Task: estimate the r2SCAN+rVV10 result for ThOsBe (P4/nmm, #129).
Answer: volume 18.3 Å³/atom

Q: What does r2SCAN+rVV10 give for HgP2N4 (Ama2, #40)?
A: The density is 6.66 g/cm³, the energy above competing phases is 79 meV/atom and the cohesive energy is 4.14 eV/atom.

Q: What does rev-vdW-DF2 give for a sheet of Sn2Ge2SSe3 (Pm) (2 layers)?
A: The cleavage energy is 0.56 J/m2.

Task: estimate the DFT-r2SCAN result for NpGa6 (P4/nbm).
Answer: net magnetic moment 0.00 μB/atom

Task: estimate the DFT-r2SCAN result for Ba2TaMoO6 (P-3m1).
Answer: largest atomic moment 1.49 μB, magnetisation 0.00 T and lead of parallel spins over the best other order -101 meV per magnetic atom

Task: estimate the DFT-r2SCAN result for V2Mo2Os (R-3m, #166).
Answer: net magnetic moment 0.00 μB/atom

Task: estimate the DFT-HSE06 result for CaCuSb (P63/mmc, #194).
Answer: formation energy -0.81 eV/atom

Q: What does DFT-PBEsol give for 3C-SiC (F-43m) (-1% uniaxial strain along [110])?
A: The density is 3.244 g/cm³, the mean distance to the nearest neighbour is 1.879 Å, the shortest distance from C to its first shell of neighbours is 1.879 Å, the longest distance from C to its first shell of neighbours is 1.885 Å and the mean transverse strain is 0.155 %.
As measured, unstrained SiC (β, F-43m) has a density of 3.2 g/cm³ (powder).

Task: estimate the an independent-particle absorption spectrum (r2SCAN, shifted to HSE06's gap) result for KCuTiS3 (Pnma, #62).
Answer: electronic permittivity by independent particles 7.99, long-wave birefringence by independent particles 0.652, long-wave refractive index by independent particles 2.83, spread of the onset of absorption between polarisations 0.85 eV and computed height of the onset of absorption above the band gap 0.16 eV

Task: estimate the r2SCAN+U result for RbV3O6 (P21/c).
Answer: density 3.66 g/cm³ and energy above competing phases 56 meV/atom

Q: What does DFT-r2SCAN give for Li2NiCu2Zn (C2/m, #12)?
A: The shear modulus is 43 GPa and the Young's modulus is 111 GPa.

Q: What does DFT-HSE06 give for LuTiTaO6 (P3, #143) (remark: without LO-TO splitting)?
A: The highest zone-center phonon frequency is 776 cm-1.

Task: estimate the DFT-PBE result for TiO2 (titania) (Pnma, #62) (remark: doubtful: it includes the strain energy of another functional's geometry).
Answer: energy relative to the anatase structure 8.94 meV/atom

Task: estimate the DFT-r2SCAN result for Mn3V3O8 (C2/m, #12).
Answer: volume 10.9 Å³/atom

Q: What does DFT-PBE give for Zn2CoO4 (Imma, #74)?
A: The largest atomic moment is 0.53 μB, the magnetisation is 0.00 T, the size of the spin polarisation at Fermi level is 0.0 % and the lead of parallel spins over the best other order is -2 meV per magnetic atom.

Task: estimate the DFT-r2SCAN result for NH4H (ammonium hydride) (F-43m, #216).
Answer: density 0.56 g/cm³ and cohesive energy 2.84 eV/atom

Q: What does DFT-HSE06 give for Cu2GaAlS4 (Pmn21, #31)?
A: The computed least direct gap is 2.35 eV.

Q: What does DFT-PBEsol give for WIr2Cu (P4/mmm, #123)?
A: The volume is 13.8 Å³/atom.

Task: estimate the r2SCAN, of the electrons alone, at long wavelengths result for SrCN2 (I4/mcm).
Answer: refractive index 1.894 and birefringence 0.224

Task: estimate the DFT-r2SCAN result for CsHg4P3 (Amm2, #38).
Answer: net magnetic moment 0.00 μB/atom

Task: estimate the DFT-PBEsol result for rock-salt ZrC (Fm-3m) (+3% biaxial strain in the (001) plane).
Answer: phonon-limited resistivity at 300 K 20.5 μΩ cm
Experimentally, unstrained ZrC (Fm-3m) has a resistivity of 68 μΩ cm.

Q: What does MACE-MPA-0+D3(BJ) (machine-learned potential) give for a 2D sheet of SnGeS4 (I41/a, #88) (3 layers)?
A: The cleavage energy is 0.35 J/m2.

Task: estimate the DFT-r2SCAN result for AlB2-type zirconium boride (P6/mmm, #191).
Answer: formation energy -1.06 eV/atom
In the lab, it shows a formation enthalpy of -326.8 kJ/mol (298 K, fluorine bomb calorimetry).

Task: estimate the r2SCAN+rVV10 result for NaSbSe2 (Pc, #7).
Answer: volume 27.1 Å³/atom